With r2SCAN with HSE06 band edges, we obtain for substitutional nitrogen on the sulfur site (N_S) in sulvanite-type copper tantalum sulfide [P-43m, cubic] (growth conditions most conducive to defect formation) (remark: further charges may be stable) a formation energy with Fermi level in mid gap of 2.25 eV.
Calculations on NpAsTe [P4/nmm] (+3% uniaxial strain along [001]) with HSE06 yield a magnetic moment of 1.2 μB/atom.
With r2SCAN+D4, we obtain for AgBiI4 [P2/c] a barrier to sliding of 1.00 meV/Å².
Calculations on monoclinic Ga3In3PSb5 [Pm, monoclinic] (uniaxial [001] strain of +2.4%) with r2SCAN yield a calculated band gap of 0.0 eV.
Calculations on tetragonal Ag2BeO4Ti [I-42m, tetragonal] with PBEsol+U yield a calculated smallest direct gap of 1.288 eV.
Calculations on SnSi3O8 [P3m1] with HSE06 yield a calculated band gap of 5.2 eV.
With HSE06 with spin–orbit coupling, we obtain for valence-band holes in trigonal cadmium hexacyanoosmate(II) [P-31m, trigonal] a highest power factor over relaxation time (300 K) of 4.0 ×10¹⁰ W/(m K² s), a highest power factor over relaxation time (600 K) of 9.0 ×10¹⁰ W/(m K² s) and a highest power factor over relaxation time (900 K) of 11 ×10¹⁰ W/(m K² s).
Calculations on LuZn2SbO6 [R3] with WC yield a hole mass (harmonic mean over directions) of 2.472 m_e.
With r2SCAN, we obtain for orthorhombic PdS2 [Pbca] a lattice constant a of 5.480 Å, a lattice constant b of 5.568 Å and a lattice constant c of 7.890 Å. In the lab, PdS2 (Pbca) shows a = 5.46, b = 5.541, c = 7.531 Å (powder, on the paper's own axes).
Calculations on cubic AlRh2Ti [Fm-3m, cubic] with r2SCAN yield an electrons per atom (filled shells, Rh 4d) of 8.4, a band centre from the Fermi level (filled shells, Rh 4d) of -3.69 eV, an electrons per atom (filled shells, Ti 3d) of 2.7, a band centre from the Fermi level (filled shells, Ti 3d) of -3.31 eV, an electrons per atom (filled shells, Al 3p) of 2.3 and a band centre from the Fermi level (filled shells, Al 3p) of -4.20 eV.
Calculations on tetragonal AuNbPdTi [P4mm, tetragonal] with r2SCAN yield a bulk modulus of 179 GPa.
With r2SCAN+U, we obtain for monoclinic LiO8V3Zn2 [C2/c, monoclinic] an electron mass (at 4° from [10−1]) of 2.4 m_e, an electron mass (along b) of 4.3 m_e and an electron mass (at 4° from [101]) of 4.4 m_e.
Calculations on hexagonal AlSi3Sr2 [P-6m2, hexagonal] (keeping the Sr2Ga3Al lattice) with LDA (remark: doubtful) yield a density of states within about 0.2 eV of the Fermi level of 0.481 states/eV per atom.
Calculations on monoclinic mercury(II) metavanadate [C2/m, monoclinic] with r2SCAN+D4 yield a bulk modulus of 70 GPa.
With r2SCAN+rVV10, we obtain for tetragonal Ag3Ga2InSe6 [I-4, tetragonal] (for T = 300 K) a frequency below which heat is carried (50%) of 32 cm-1 and a frequency below which heat is carried (90%) of 93 cm-1.
With r2SCAN+U, we obtain for monoclinic AtCa2NiO6 [P21/c, monoclinic] a mean Bader charge (Ca) of 1.61 e, a mean Bader charge (Ni) of 1.38 e, a mean Bader charge (At) of 2.90 e and a mean Bader charge (O) of -1.25 e.